First-principles data

At the r2SCAN level, monoclinic ZrGeO4 [P2/c, monoclinic] shows a negative of the reaction energy with ice of 0.00 eV per molecule.

According to SevenNet-l3i5 (machine-learned potential), rhombohedral barium nitride Ba2N [R-3m, rhombohedral] (+1% biaxial strain in the (0001) plane) has a lowest zone-centre optic mode frequency (negative when imaginary) of 52.96 1/cm.

At the r2SCAN level, ThFe2P2 [P4/nmm] (no spin) shows an enthalpy of formation of -0.76 eV per atom.

At the r2SCAN level, scheelite-type YAsO4 shows an incompressibility of 159 GPa. Measurements on it find a bulk modulus of 149 GPa (powder, 295 K, synchrotron XRD in a diamond-anvil cell).

According to PBE+D3, cubic copper oxide Cu2O [Pn-3m, cubic] (+1.5% uniaxial strain along [001]) (remark: without LO-TO splitting) has a highest phonon wavenumber at q = 0 (without LO–TO splitting) of 652 1/cm. Measurements on unstrained Cu2O (cuprite, Pn-3m) find a highest zone-centre phonon of 605 cm⁻¹ (single crystal, infrared reflectance with Kramers-Kronig transformation).

At the r2SCAN level, CaCoSi [P4/nmm] shows a max. atomic moment of 0.88 Bohr magnetons, a volume magnetization μ_0M of 0.00 T, a magnitude of the spin polarization at the Fermi level of 0.0 % and a lowest energy among non-FM spin configurations, referenced to FM of -24 meV per magnetic atom.

According to PBEsol on HSE06 bands with spin–orbit coupling, InGaN2 [P-4m2] (+1.2% uniaxial strain along [001]) has a one-third of the trace of the electron mobility tensor at room temperature of 2853 cm2/V·s, a μ_e along the stress axis at room temperature of 2655 cm2/V·s, an average μ_e perpendicular to the stress direction at room temperature of 2952 cm2/V·s, a one-third of the trace of the hole mobility tensor at room temperature of 124.5 cm2/V·s, a 300 K mobility of holes in the loading direction of 108.7 cm2/V·s and a mean hole mobility transverse to the applied stress at room temperature of 132.3 cm2/V·s.

At the r2SCAN+rVV10 level, scacchite (MnCl2) [R-3m] shows an electron effective mass of 5.79 m₀.

According to r2SCAN+U, trigonal barium iron oxide BaFe4O7 [P312, trigonal] has a density of 4.91 g/cm3 and an energy above the convex hull of competing phases of 8 meV/atom.

At the LDA level, trigonal GaTlSSe [P3m1, trigonal] shows an average volume per atom of 24.6 Å^3/atom.

At the r2SCAN level, orthorhombic VTi3B5O [Cmcm, orthorhombic] (no spin) shows a density of 4.98 g/cm3, a cohesive energy of 6.62 eV per atom and a Fermi-level density of states of 0.231 per eV per atom.

At the WC level, α-cristobalite SiO2 shows a calculated band gap E_g of 5.62 eV. In experiments on SiO2 (amorphous, fused silica), the band gap is 9.0 eV (298 K).